Simulation summary

Crystal; Space group; Case; Functional; Remark; Result; measured
Zr4TiN5; C2/m; (101) surface; r2SCAN meta-GGA; -; work function φ 2.24 eV; -
Li2Mg2(SO4)3; No. 60; F substituting for O, 8d site (0.06, 0.45, 0.64); r²SCAN with HSE06 band edges; -; full width at half maximum of the emission band at room temperature for electron capture at charge 0 1.04 eV; -
TaVFe2Sb2; No. 6; -; r2SCAN meta-GGA; -; "average atomic basin volume of tantalum from Bader analysis 15.4 Å3; average atomic basin volume of vanadium from Bader analysis 11.7 Å3; average atomic basin volume of iron from Bader analysis 14.2 Å3; average atomic basin volume of antimony from Bader analysis 22.5 Å3"; -
Sc11Nb3O24; No. 1; N substituting for O, site 1a: 0.44 0.84 0.76; HSE06 hybrid DFT; -; "(3+/2+) CTL above the VBM 0.95 eV; (3+/2+) CTL below the CBM 3.57 eV"; -
Mg2Ir5InB2; No. 127; -; r2SCAN meta-GGA; -; "In quadrupolar coupling magnitude 118 MHz; highest pure quadrupole resonance frequency of indium 19.6 MHz; EFG V_zz (B) 0.39 ×10²¹ V/m²; B quadrupolar coupling magnitude 0.385 MHz; highest pure quadrupole resonance frequency of boron 0.194 MHz"; -
Mg2GaO2(BO3); No. 55; T = 600 K; r2SCAN meta-GGA; -; "frequency below which phonons contribute 50% of κ_L 108 cm-1; frequency below which phonons contribute 90% of κ_L 309 cm-1"; -
C6H8Cl2CuN4; No. 2; -; r²SCAN+rVV10; -; electron band mass 17.00 m₀; -
Cs2CaSnO4; No. 10; -; HSE06 hybrid DFT; -; calculated band gap 3.54 eV; -
Ca6In5Al; No. 65; -; r2SCAN meta-GGA; -; "reflectivity at 450 nm 60 %; reflectivity at 550 nm 56 %; reflectivity at 633 nm 67 %; reflectivity at 650 nm 67 %"; -
V3SiO; No. 63; -; DFT (PBEsol); -; formation energy -1.09 eV per atom; -
ZrTiAs2; No. 166; -; PET-OMat-S (machine-learned potential); without LO-TO splitting; highest optical phonon frequency at Γ 240 cm-1; -
Rb2NaMnF6; No. 139; -; HSE06 hybrid DFT; -; calculated band gap 3.52 eV; -
YTa7O19; P-6c2; at 300 K; r2SCAN meta-GGA; -; "median heat-carrier speed in the least thermally conductive direction 1.8 km s⁻¹; median τ_ph (heat carriers, lowest-κ direction) 2.2 ps"; -
ZnSb2O(PO4)2; No. 19; -; HSE06 hybrid DFT; -; calculated band gap 5.09 eV; -
Pr(HF)(BF4)2F; No. 11; -; r2SCAN meta-GGA; -; K_0 42 GPa; -
MoAl2; Cmcm; -; DFT (PBEsol); -; V/N 14.9 Å3/atom; -
Sr2NiPdP2; No. 187; -; r2SCAN meta-GGA; -; spin polarization at E_F -36 %; -
ThO2; No. 225; under uniaxial strain of -1.5% in the [111] direction; HSE06 hybrid DFT; -; calculated smallest valence-to-conduction band gap at the same k-point 6.252 eV; unstrained ThO2 (fluorite (cubic), Fm-3m): band gap 5.4 eV (single crystal, spectroscopic ellipsometry)
Sr2CoTcO6; No. 2; -; r²SCAN+U; -; "E above hull 0.0 meV/atom; mass per unit volume 5.83 g/cm3"; -
Mg2Pt3O8; C2/m; Sc on Mg's site; r²SCAN with HSE06 band edges; -; "number of unpaired electrons per defect of charge +1 0.00; number of unpaired electrons per defect of charge 0 1; number of unpaired electrons per defect of charge -1 0.00"; -
VP2; C2/m; -; DFT (PBEsol); -; density of states within about 0.2 eV of the Fermi energy 0.171 states/eV per atom; -
Na4Pu3HfTe8; No. 166; -; r²SCAN+rVV10; -; "bulk resistivity times mean free path along the axis where the product is largest 955 ×10⁻¹⁶ Ω m²; transport spin polarisation 100 %"; -
SrY2Rh9; No. 166; -; r2SCAN meta-GGA; -; "unscreened Drude plasma energy 3.58 eV; minimum principal-axis bare plasma energy ħω_p,min 3.06 eV; lowest plasmon excitation energy 9.80 eV; quasi-static Q_LSPR (−ε_1/ε_2) at 633 nm 0.46; absorptance averaged over the solar spectrum in the opaque limit 32 %; daylight transmittance of a 10 nm film 18 %"; -
Ca2TiO4; No. 14; -; r2SCAN meta-GGA; -; "modulus of rigidity 39 GPa; Young's modulus 103 GPa"; -
SrNdAl3O7; No. 35; -; r2SCAN meta-GGA; -; electron band mass 0.50 m₀; -
Ge3N4(10-10) with a CuGaS2(101) overlayer; -; -; r²SCAN+rVV10; -; "work of separation W_sep 1.23 J m-2; shortest nearest-neighbour distance across the interface 1.84 Å; interfacial dipole -0.400 eV"; -
Dy2MoO6; No. 15; -; r2SCAN meta-GGA; -; "C11 211 GPa; C12 75.1 GPa; C13 96.8 GPa; C22 219 GPa; C23 82.9 GPa; C33 256 GPa"; -
KGaCl3; No. 14; -; r²SCAN+rVV10 shifted to the HSE06 gap; -; "refractive index extrapolated to infinite wavelength 1.70; ion-clamped dielectric constant 2.89; n at 589 nm 1.73; birefringence in the long-wavelength limit 0.006; double refraction for 589 nm light 0.005; constringence 33"; -
SrCuAuP; P4/nmm; -; r2SCAN meta-GGA; -; "λ at the reflectance dip 410 nm; reflectivity at the bottom of the spectral dip 27 %"; -
Hf3Se5Te; No. 146; -; N12; doubtful: it includes the strain energy of another functional's geometry; formation energy -1.16 eV per atom; -
Sc4InC2Bi; No. 187; -; r2SCAN meta-GGA; -; "real permittivity ε′ at 633 nm 0.14; imaginary part of the relative permittivity at 633 nm 14"; -
Ba2SrAlGe2; No. 72; -; r2SCAN meta-GGA; -; DOS(E_F) 0.32 per eV per atom; -